Calculated properties

| Compound | Space group | Functional | Remark | Result | experiment |
|---|---|---|---|---|---|
| MgCo2Cl6 | C2/m, No. 12 | HSE | - | max. abs. magnetic moment per Co atom (within atomic spheres) 2.60 Bohr magnetons | - |
| Cs2OsH7 | C2/c, No. 15 | HSE | - | max. abs. magnetic moment per Os atom (within atomic spheres) 0.25 Bohr magnetons | - |
| potassium manganese trichloride (KMnCl3) | Pnma, No. 62 | HSE | - | max. abs. magnetic moment per Mn atom (within atomic spheres) 4.45 Bohr magnetons | ordered moment 3.78 μB (orthorhombic, for Mn, 1.4 K) |
| MoP2O7 | P21/c | HSE | - | max. abs. magnetic moment per Mo atom (within atomic spheres) 1.11 Bohr magnetons | - |
| Mg9Fe3Al8Si12O48 | P1, No. 1 | HSE | - | max. abs. magnetic moment per Fe atom (within atomic spheres) 3.56 Bohr magnetons | - |
| Cr(Se2O5)(HSeO3) | P21/c | HSE | - | max. abs. magnetic moment per Cr atom (within atomic spheres) 2.45 Bohr magnetons | - |
| yttrium manganate (YMnO3) | P21/c, No. 14 | HSE | - | max. abs. magnetic moment per Mn atom (within atomic spheres) 3.30 Bohr magnetons | YMnO3 (hexagonal, P63cm): ordered moment 3.24 μB (for Mn, 6 K, neutron powder diffraction) |
| La2FeGaO6 | P21/c, No. 14 | HSE | - | max. abs. magnetic moment per Fe atom (within atomic spheres) 4.03 Bohr magnetons; max. abs. magnetic moment per O atom (within atomic spheres) 0.10 Bohr magnetons | - |
| GaVO2 | C2/m, No. 12 | HSE | - | max. abs. magnetic moment per V atom (within atomic spheres) 1.48 Bohr magnetons | - |
| BiCrTeO6 | P-31c | HSE | - | max. abs. magnetic moment per Cr atom (within atomic spheres) 2.45 Bohr magnetons | - |
| LiAc3Cr2O9 | C2, No. 5 | HSE | - | max. abs. magnetic moment per Cr atom (within atomic spheres) 1.61 Bohr magnetons | - |
| Ba4PtHgI2 | P2/m | HSE | - | max. abs. magnetic moment per Hg atom (within atomic spheres) 0.25 Bohr magnetons | - |
| AgNi2Cl6 | P-31m, No. 162 | HSE | - | max. abs. magnetic moment per Ni atom (within atomic spheres) 1.63 Bohr magnetons; max. abs. magnetic moment per Ag atom (within atomic spheres) 0.27 Bohr magnetons | - |
| CuZnNiF6 | P42nm, No. 102 | HSE | - | max. abs. magnetic moment per Ni atom (within atomic spheres) 1.75 Bohr magnetons; max. abs. magnetic moment per Cu atom (within atomic spheres) 0.84 Bohr magnetons | - |
| Cs3FeO4 | Imm2, No. 44 | HSE | - | max. abs. magnetic moment per Fe atom (within atomic spheres) 2.31 Bohr magnetons; max. abs. magnetic moment per O atom (within atomic spheres) 0.14 Bohr magnetons | - |
| RbU(SO4)2 | P63/mmc | HSE | - | max. abs. magnetic moment per U atom (within atomic spheres) 2.61 Bohr magnetons | - |
| Pr3ReO7 | Cmcm, No. 63 | HSE | 4f moments left out | max. abs. magnetic moment per Re atom (within atomic spheres) 0.91 Bohr magnetons | - |
| CoHfF6 | R-3, No. 148 | HSE | - | max. abs. magnetic moment per Co atom (within atomic spheres) 2.67 Bohr magnetons | - |
| Y3Al3Cr2O12 | Ia-3d, No. 230 | HSE | - | max. abs. magnetic moment per Cr atom (within atomic spheres) 2.49 Bohr magnetons | - |
| Nd4Os6O19 | I23, No. 197 | HSE | 4f moments left out | max. abs. magnetic moment per Os atom (within atomic spheres) 0.72 Bohr magnetons | - |
| Cd3CoCl8 | R-3m, No. 166 | HSE | - | max. abs. magnetic moment per Co atom (within atomic spheres) 2.71 Bohr magnetons | - |
| LiMnIn2Cl5 | Cmc21, No. 36 | HSE | - | max. abs. magnetic moment per Mn atom (within atomic spheres) 4.50 Bohr magnetons | - |
| RbMnP2O7 | P21/c, No. 14 | HSE | - | max. abs. magnetic moment per Mn atom (within atomic spheres) 3.37 Bohr magnetons | - |
| Mn2V4O9 | C2/c, No. 15 | HSE | - | max. abs. magnetic moment per Mn atom (within atomic spheres) 4.04 Bohr magnetons; max. abs. magnetic moment per V atom (within atomic spheres) 1.38 Bohr magnetons | - |